Sc₈InGaAl₂N₁₂ (P1̄), (001) in-plane biaxial strain of -3% by r2SCAN => calculated minimum direct energy gap 1.043 eV
AsAlNSb (R3m) by vdW-DF2 => calculated minimum direct energy gap 0.841 eV
wurtzite InAs by PBE0 => calculated minimum direct energy gap 1.073 eV [observed: InAs (wurtzite, P63mc): band gap 0.44 eV (nanostructure, 300 K, polarized photocurrent spectroscopy)]
cubic BN, at p = 5 GPa by PW91 => calculated minimum direct energy gap 8.908 eV [observed: BN (hexagonal (h-BN), P63/mmc): smallest direct gap 6.45 eV (film, doped, 300 K, photocurrent excitation spectroscopy)]
WMoO₆, sheet, +1% equibiaxial in-plane strain by rVV10 => calculated minimum direct energy gap 2.435 eV
argutite (GeO₂), (100) face, slab thickness = 11.2 Å by HSE06@PBE => calculated minimum direct energy gap 3.501 eV [observed: bulk GeO2 (rutile, P42/mnm): band gap 4.68 eV (10 K, optical absorption)]
matlockite-type SrFCl (P4/nmm) by HSEsol => calculated minimum direct energy gap 7.180 eV
rock-salt NaBr (Fm-3m) by GW (G0W0@PBE) => calculated minimum direct energy gap 6.584 eV [observed: optical gap 6.7 eV (lowest absorption peak)]